Computed values

formula	space group	system	measured	method	remark	result
Ti5Ru4Rh	P4/mmm	-	-	r²SCAN	-	plasma frequency 3.81 eV; root mean square (RMS) electron velocity on the Fermi surface 4.50 ×10⁵ m/s; ρ0λ product 16.2 ×10⁻¹⁶ Ω m²; smallest intraband plasma frequency 3.17 eV; ħω_p (max) 4.09 eV; ρλ product along the best axis 13.8 ×10⁻¹⁶ Ω m²
Ca2Au3Ga4Sb	P-4m2	-	-	r²SCAN	-	Im ε_inter at ħω = 3 eV 14; Im ε_inter at ħω = 5 eV 5.1
SrLi2Pt	Cmcm	-	-	PET-OMat-S (machine-learned potential)	-	formation energy per atom -0.48 eV per atom
MnPdPtNi	Pmmm	on the lattice of MnCoPtNi	-	vdW-DF2	-	average DOS within approximately ±0.2 eV of the Fermi level 0.924 states/eV per atom; spin polarisation in the vicinity of the Fermi level 14.54 %; maximum local spin moment 3.231 Bohr magnetons
CuAu-ordered CuInS2	P-4m2	+3% biaxial strain in the (110) plane, other dimensions held	-	BEEF-vdW	-	energy relative to the unstrained structure 14.32 meV/atom; direction-averaged in-plane stress σip (positive for tension) 3.329 GPa
ZnGa4Sn	C2/m	-	-	r²SCAN	-	D(EF) with spin-orbit interaction 0.37 per eV per atom
Sc4Pt2Ag	R-3m	-	-	r²SCAN	-	spectral reflectance R(λ) at 450 nm 34 %; spectral reflectance R(λ) at 550 nm 36 %; spectral reflectance R(λ) at 633 nm 50 %; spectral reflectance R(λ) at 650 nm 52 %
orthorhombic perovskite YGaO3	-	-	-	r²SCAN	-	mh* (Fröhlich model) 3.1 m₀; me* (Fröhlich model) 0.48 m₀
Ta6Nb3Ru	P2_1/m	-	-	r²SCAN	-	dNN(Ta–Ru) 2.72 Å; dNN(Ta–Nb) 2.79 Å; first-neighbor distance r(Ta–Ta) 2.82 Å
CaNiTi(PO4)3	R3c	-	-	r2SCAN+U	-	crystallographic density Dx 3.15 g/cm^3
Li3CuFe2O6	C2/m	-	-	r2SCAN+U	-	ΔE_hull 28 meV/atom; crystallographic density Dx 4.51 g/cm^3
ordered Ba0.25Ca0.75Te	P4/mmm	at 2 GPa	-	LDA	-	calculated smallest direct gap 1.030 eV
Fe2NiAl4	I4/mmm	-	-	r²SCAN	-	colour parameter L* 80; CIE 1976 a* coordinate 2; b* 7; chroma C* 8
NiSc7Cr8Te8O48	P-1	-	-	r2SCAN+U	-	crystallographic density Dx 5.34 g/cm^3; E_compound − E_competing phases 31 meV/atom; total DOS at the Fermi energy 0.20 per eV per atom
tetragonal CuInSe2(110)/cubic CdS(110) heterointerface	-	-	the interface of CdS with CuInSe2: conduction band offset = 0.31 eV (in size, (001) face, CdS on decapped CuInSe2(001), photoemission); the interface of CdS with CuInSe2 (chalcopyrite): valence band offset = 0.8 eV (in size, XPS)	r2SCAN+rVV10 with HSE06 band edges	-	valence band lineup (CuInSe2 measured from CdS) 1.14 eV; conduction band lineup (CuInSe2 measured from CdS) -0.230 eV
ordered LiIn0.5Al0.5S0.5Se1.5	P1	-	-	HSE06	-	electron effective mass 0.30 m₀
Au7Zn2Ga	C2/c	-	-	HSE06	-	calculated energy gap 0.00 eV
Cs6MgTl6Sn6	R-3	-	-	HSE06	-	calculated lowest direct bandgap 1.27 eV; calculated SOC-corrected band gap 1.04 eV
BaCuZn	P-6m2	-	-	r²SCAN	-	ratio of absorption cross-section to particle volume for a small sphere suspended in water at wavelengths of 400 to 700 nm 33 μm²/μm³; ratio of absorption cross-section to particle volume for a small sphere suspended in water at wavelengths of 700 to 1350 nm 5.6 μm²/μm³
Co(IO3)2	P2_1	-	-	r2SCAN and HSE06	-	elastic tensor component C44 30.4 GPa; elastic tensor component C55 30.7 GPa; elastic tensor component C66 19.3 GPa; elastic tensor component C15 1.3 GPa; elastic tensor component C25 -0.6 GPa; elastic tensor component C35 0.0 GPa
melt-quenched amorphous P11Se62S27	-	-	-	r²SCAN	a learned potential made the glass	dielectric constant κ (static) 7.38
La2Be2GeO7	P-421m	-	-	HSE06	-	formation energy per atom -2.97 eV per atom
SrGd2O4	Fd-3m	-	SrGd2O4 (Pnma): volume = 15.12 Å³/atom (diffraction)	r²SCAN	-	volume per atom 17.4 Å³ per atom
NaBaP	P-62m	-	-	r2SCAN and r2SCAN+rVV10	-	total (electronic + ionic) dielectric constant 17.5